Computed values

DD-RSH-CAM predicts that O on the P site (OP) in cadmium tetraphosphide (CdP4) [P2_1/c, no. 14] (Wyckoff 4e, x = 0.26, y = 0.21, z = 0.75) has a trap level E_t − E_v (+/-) of 0.37 eV and a trap depth E_c − E_t (+/-) of 0.61 eV.
DFT-PBEsol gives Ru4CrV5 [P4/mmm, no. 123] a wavenumber of the lowest-lying optical phonon at the Brillouin zone centre (negative if imaginary) of 66.93 1/cm.
DFT-PBEsol gives As on the Se site (AsSe) in Cd6SSe2Te3 [Pmm2, no. 25] (on 1 of 4 sublattice sites) (remark: doubtful: it includes the strain energy of another functional's geometry) a substitution energy of 1.82 eV.
DFT (r2SCAN) predicts that Ga3Co2Mn [P4/mmm, no. 123] has a bulk modulus B of 129 GPa.
r2SCAN+rVV10 gives BePbRbBr5 [C2/c, no. 15] a main component V_zz of the EFG tensor at Rb of -4.27 ×10²¹ V/m², an EFG asymmetry (Rb) of 0.93, an absolute value of the nuclear quadrupole coupling constant of rubidium of 13.8 MHz, a max. NQR freq. (Rb) of 7.82 MHz, a main component V_zz of the EFG tensor at Pb of -24.2 ×10²¹ V/m² and an EFG asymmetry (Pb) of 0.32.
DFT (r2SCAN) predicts that Ti4EuCa3O12 [Pm, no. 6] has a net magnetization of 0.00 Bohr magnetons per atom.
r2SCAN+rVV10 predicts that a film of Fddd TiGe2(010) on Fd-3m LaNi2(111) has a minimum distance across the interface d_min of 2.35 Å and a ΔΦ (TiGe2 relative to LaNi2) of 1.24 eV.
DFT (r2SCAN) predicts that the YSb–3C-SiC(110) interface has an energy per unit interface area of 2.51 J/m².
SevenNet-0 (machine-learned potential) predicts that Sn4AuP2 [C2/m, no. 12] (remark: without LO-TO splitting) has a highest-frequency Γ mode without LO–TO splitting of 278 1/cm.
r2SCAN+rVV10 gives C16H15N3O4 [P-1, no. 2] a valence-band separation E_v1 − E_v2 of 0.00 eV.
DFT (r2SCAN) gives HgCeSbO [P4/nmm, no. 129] a calculated E_gap of 0.11 eV.
DFT (r2SCAN) predicts that calcite calcium carbonate [R-3c, no. 167] has an a of 5.021 Å, a lattice parameter c of 16.96 Å, a theoretical density of 2.693 g/cm^3, a mean NN distance of 1.506 Å, a distance from calcium to the closest atom in its first coordination shell of 2.363 Å and a maximum distance from Ca to its first-shell neighbors of 2.363 Å. Experiment gives CaCO3 (R-3c) a = 4.984, c = 17.038 Å (diffraction) and a density of 2.7 g/cm³ (calcite).
DFT (r2SCAN) predicts that PtIrZr2 [Amm2, no. 38] has an imaginary part of the dielectric constant due to interband transitions at 0.5 eV of 69, an imaginary part of the dielectric constant due to interband transitions at 0.75 eV of 41, an imaginary part of the dielectric constant due to interband transitions at 1 eV of 37, an imaginary part of the dielectric constant due to interband transitions at 1.25 eV of 27, an imaginary part of the dielectric constant due to interband transitions at 1.5 eV of 20 and an imaginary part of the dielectric constant due to interband transitions at 2 eV of 19.
r2SCAN+D4 gives TaZrTe4 (0001) [P-3m1, no. 164] a surface energy γ of 0.15 J/m².
r2SCAN+rVV10 predicts that PuBr2Cl3 [Cm, no. 8] has a formation energy relative to the convex hull of 173 meV/atom, a cohesive energy E_c of 3.27 eV atom⁻¹, a theoretical density of 4.62 g/cm^3 and a formation enthalpy with spin-orbit coupling of -1.545 eV atom⁻¹.
DFT (r2SCAN) predicts that SnSc8 [I4/mmm, no. 139] has a distance between nearest scandium atoms of 3.15 Å and a first-neighbor distance r(Sc–Sn) of 3.16 Å.
PBEsol+DMFT predicts that AlCr2 [P-3m1, no. 164] has a maximum dynamically screened moment of a d shell in the paramagnetic state of 0.165 μB, a largest instantaneous d-shell moment m_inst of 1.944 μB and an effective mass enhancement of 1.276.
r2SCAN+rVV10 gives the Ta2C(01−11) (anti-CdI2 type)–W(110) interface a reversible work per unit area to separate the interface into two free surfaces of 4.88 J/m², a work of adhesion (capped at twice the metal surface energy) of 4.88 J/m², an equilibrium contact angle of 76 ° and a vertical distance across the interface of 2.01 Å.
DFT (r2SCAN) predicts that Ga7FeMn2N10 [P-4m2, no. 115] (remark: the magnetic order is undecided) has a net magnetization of 0.15 Bohr magnetons per atom.
DFT (r2SCAN) gives FeCo10B3 [Fm-3m] a free-carrier plasma frequency of 2.25 eV, a √⟨v_F²⟩ of 1.42 ×10⁵ m/s, a product of electrical resistivity ρ and carrier mean free path λ of 19.5 ×10⁻¹⁶ Ω m² and a spin polarization P of the electric current of 59 %.
DFT (r2SCAN) predicts that Pt3PdAs [Cmcm, no. 63] has an imaginary part of the dielectric constant due to interband transitions at 0.5 eV of 84, an imaginary part of the dielectric constant due to interband transitions at 0.75 eV of 50, an imaginary part of the dielectric constant due to interband transitions at 1 eV of 37, an imaginary part of the dielectric constant due to interband transitions at 1.25 eV of 31, an imaginary part of the dielectric constant due to interband transitions at 1.5 eV of 22 and an imaginary part of the dielectric constant due to interband transitions at 2 eV of 18.
RPBE predicts that rock-salt silver(I) chloride has a calculated minimum direct band gap of 2.85 eV. In the lab, it shows a smallest direct gap of 5.15 eV.
r2SCAN+rVV10 with HSE06 band edges gives a film of P2_1/c La2SiO5(100) on Pnma SrGd2O4(001) (remark: 4f levels left out) a ΔE_v (La2SiO5 relative to SrGd2O4) of -0.96 eV and a ΔE_c (La2SiO5 relative to SrGd2O4) of 0.19 eV.
r2SCAN+rVV10 predicts that Sn4TeSe2S [P2/m, no. 10] has a shear modulus of 30.9 GPa, an elastic modulus of 77.8 GPa, a ν of 0.26, a theoretical density of 6.00 g/cm^3, a bulk modulus B of 53.8 GPa and an elastic anisotropy (universal index) of 2.4.
DFT (r2SCAN) gives BaPr2MnS5 [I4/mcm] a bulk modulus B of 62 GPa.
hybrid DFT (HSE06) gives Cs vacancy in Cs2UO2(P2O7) [Pmmn] (site 4f at 0.57 0.25 0.49) (remark: further charges may be stable) a trap level E_t − E_v (0/-) of 0.67 eV and a trap depth E_c − E_t (0/-) of 3.68 eV.
HSE06 with spin–orbit coupling gives electrons in BaAg2ZrS4 [I222] a (PF/τ)_max (300 K) of 7.0 ×10¹⁰ W/(m K² s), a (PF/τ)_max (600 K) of 19 ×10¹⁰ W/(m K² s) and a (PF/τ)_max (900 K) of 29 ×10¹⁰ W/(m K² s).
DFT (r2SCAN) predicts that AuTl3O6 [P-1, no. 2] has an imaginary part of the dielectric constant due to interband transitions at 3 eV of 5.9 and an imaginary part of the dielectric constant due to interband transitions at 5 eV of 5.4.
r2SCAN+rVV10 with HSE06 band edges predicts that Pnma YScO3(001) on F-43m CdTe(110) has a ΔE_v (YScO3 relative to CdTe) of -2.05 eV and a ΔE_c (YScO3 relative to CdTe) of 2.96 eV.
DFT (r2SCAN) gives In6GaSn5 [Immm] a Ga 4p PDOS per atom integrated over occupied states of 2.0, a Ga 4p-band center vs. E_F (occupied states) of -3.47 eV, a Sn 5s PDOS per atom integrated over occupied states of 1.5, a Sn 5s-band center vs. E_F (occupied states) of -6.69 eV, a Sn 5p PDOS per atom integrated over occupied states of 2.4 and a Sn 5p-band center vs. E_F (occupied states) of -3.09 eV.
DFT (r2SCAN) predicts that Cu3BSe4 [I-42m, no. 121] has a free-carrier plasma frequency of 3.07 eV, a √⟨v_F²⟩ of 3.41 ×10⁵ m/s, a product of electrical resistivity ρ and carrier mean free path λ of 19.9 ×10⁻¹⁶ Ω m², an ω_p,min of 2.94 eV, a maximum plasma energy ħω_p of 3.32 eV and a resistivity scaling figure of merit ρλ for the best axis of 18.2 ×10⁻¹⁶ Ω m².
r2SCAN with HSE06 band edges predicts that the Ba3Rh/amorphous HfSiO4 interface (remark: a learned potential made the glass; doubtful) has a hole injection barrier of 5.094 eV.